Q: What does r2SCAN give for Pd6Ba2BSb (space group R-3m, #166)?
A: The product of resistivity and electron mean free path along the least favourable axis is 31.3 ×10⁻¹⁶ Ω m².

Q: What does r2SCAN+U give for Na2Fe3(PO4)3 (space group C2/c)?
A: The occupation n_3d per Fe atom is 6.0, the mean energy of the filled iron 3d states measured from the valence band edge is -4.83 eV, the occupation n_3p per P atom is 1.0, the mean energy of the filled phosphorus 3p states measured from the valence band edge is -6.86 eV, the occupation n_2p per O atom is 5.1 and the mean energy of the filled oxygen 2p states measured from the valence band edge is -4.62 eV.

Task: estimate the r2SCAN result for Ni9CeGe4 (space group I4/mcm, #140).
Answer: shortest Ni–Ge bond length 2.36 angstrom, shortest Ni–Ni distance 2.39 angstrom and shortest Ce–Ni bond length 3.22 angstrom

Q: What does r2SCAN+rVV10 give for KWO3(NO3) (space group P21) (no spin)?
A: The calculated energy band gap is 1.89 eV.

Task: estimate the r2SCAN+rVV10 result for PuCa2LiTe4 (space group P2/m, #10).
Answer: convex hull distance ΔE_hull 30 meV atom⁻¹, cohesion energy 4.07 eV/atom, theoretical density 5.63 g/cc and formation energy with SOC -1.581 eV/atom

Task: estimate the HSE06 result for the (101) surface of BaAg2O2 (space group I41/amd) (ending in half a plane of Ag over BaO, from the bulk band edges).
Answer: surface electron affinity (EA) 1.41 eV

Task: estimate the r2SCAN result for pyrochlore Sn2Nd2O7.
Answer: pressure shift rate of the highest-frequency vibrational mode 5.6 cm-1/GPa, Grüneisen parameter of the highest-frequency mode 1.43, lowest Grüneisen parameter among modes from 50 cm-1 upward 0.7 and K 181 GPa
Experiment gives it a bulk modulus of 199 GPa (polycrystal, ultrasonic resonance).

Task: estimate the r2SCAN result for Zn6TiY5 (space group Immm, #71).
Answer: electronic density of states near the Fermi level (within about 0.4 eV) 0.785 states/eV per atom

Q: What does r2SCAN+rVV10 give for tetragonal Sr2Nb5O9(001) on a cubic ZnSe(110) substrate?
A: The minimum distance across the interface d_min is 1.98 angstrom and the interface dipole is -1.84 eV.

Task: estimate the r2SCAN result for ScTi2N3 (space group Immm).
Answer: incompressibility 266 GPa

Q: What does r2SCAN give for BeNa2RbF6 (space group C2/c, #15)?
A: The conduction-band density-of-states effective mass is 21 m_e, the Nc at 300 K is 2.5e+21 cm^-3, the energy offset of the next same-spin conduction band is 0.00 eV, the valence-band density-of-states effective mass is 25 m_e, the effective density of states in the valence band at 300 K is 3.2e+21 cm^-3 and the energy offset ΔE to the next same-spin valence band is 0.00 eV.

Q: What does HSE06 give for PtCd6O8 (space group Fm-3m, #225) (temperature: 300)?
A: The lattice contribution to the thermal conductivity at 300 K, maximum over all directions (Boltzmann transport, HSE06) is 4.70 W/m·K, the directionally averaged lattice thermal conductivity κL of the isotopically pure crystal at 300 K from the HSE06 phonon BTE is 4.73 W/m·K, the four-phonon scattering rate normalized to the total rate for heat-carrying phonons at 300 K (BTE at the HSE06 level) is 9.8 %, the Λ at κ_cum/κL = 0.5 (HSE06 phonon BTE, 300 K) is 50.2 nm, the κph(300 K) along a from HSE06 Boltzmann transport calculations is 4.70 W/m·K and the b-axis lattice thermal conductivity at 300 K (HSE06, phonon BTE) is 4.70 W/m·K.

Q: What does r2SCAN+rVV10 give for GaBa4I2Br (space group P2/m, #10)?
A: The Fermi-level density of states is 0.37 per eV per atom.

Task: estimate the r2SCAN result for ordered Hf0.25Ti0.75FeSb (space group I-42m, #121).
Answer: theoretical density 7.81 g/cc, E_compound − E_competing phases 40 meV atom⁻¹, cohesion energy 4.45 eV/atom and electronic density of states at the Fermi level N(EF) 0.39 per eV per atom

Task: estimate the HSE06 result for an In2Mg(010) slab (space group Cm, #8) (film thickness 10.0 Å) (remark: doubtful: it includes the strain energy of another functional's geometry).
Answer: surface energy 0.51 J/m2

Q: What does r2SCAN shifted to the HSE06 gap give for AlInCa2O5 (space group Cmc21, #36)?
A: The absorption threshold for vertical transitions at α = 1 μm⁻¹ is 4.99 eV, the calculated absorption edge offset above Eg is 0.31 eV, the absorption threshold for vertical transitions at α = 10 μm⁻¹ is 5.63 eV, the direct contribution to the absorption coefficient at 589 nm is 0.00 per μm and the ideal solar cell efficiency for a 0.5 μm thick absorber with direct absorption only is 0.0 %.